tetragonal MoB: theory against experiment

Lattice constant a
- calculated, PBEsol: 3.104 Å
- calculated, PBE: 3.123 Å
- calculated, r2SCAN: 3.115 Å
- calculated, LDA: 3.089 Å
- experiment: 3.11 Å (MoB type)
- experiment: 3.1 Å (tetragonal)

Density
- calculated, PBEsol: 8.711 g/cm³
- calculated, r2SCAN: 8.61 g/cm³
- calculated, LDA: 8.83 g/cm³
- calculated, PBE: 8.53 g/cm³
- experiment: 8.8 g/cm³ (α)
- experiment: 8.77 g/cm³ (tetragonal, X-ray density)
- experiment: 8.65 g/cm³ (α)

Resistivity at 300 K
- calculated, r2SCAN: 13.34 μΩ cm
- calculated, PBEsol: 13.16 μΩ cm
- experiment: 45 μΩ cm (α, 298 K)

Bulk modulus
- calculated, r2SCAN: 326 GPa
- calculated, PBEsol: 329.4 GPa
- calculated, PET-OMat-S (machine-learned potential): 294.5 GPa
- calculated, PBE: 311 GPa
- calculated, PET-OMAD-S (machine-learned potential): 282.8 GPa
- experiment: 311 GPa (powder, angle-dispersive X-ray diffraction in a diamond anvil cell)

Band gap
- calculated, HSE06: 0.00 eV
- calculated, PBEsol+DMFT: 0.00 eV
- calculated, r2SCAN: 0.00 eV
- calculated, r²SCAN+SOC: 0.00 eV
- calculated, TM: 0.00 eV
- calculated, LDA: 0.00 eV
- calculated, WC: 0.00 eV
- calculated, optB86b-vdW: 0.00 eV
- calculated, PBE: 0.00 eV
- calculated, PBEsol: 0.00 eV
- calculated, r²SCAN+rVV10+SOC: 0.00 eV
- calculated, HSE12s: 0.00 eV
- calculated, TPSS: 0.00 eV
- calculated, PW91: 0.00 eV
- experiment: 0 eV (α, metallic, no gap)

Heat capacity at 300 K
- calculated, r²SCAN, quasi-harmonic to first order, at constant pressure, with the electrons' part, if any: 37.6 J/(K mol MoB)
- calculated, PBEsol: 37.4 J/(K mol MoB)
- calculated, r2SCAN: 37.6 J/(K mol MoB)
- calculated, PET-OMAD-S (machine-learned potential): 37.6 J/(K mol MoB)
- experiment: 39.4 J/(mol K) (heat capacity, polycrystal, 298.16 K, drop calorimetry)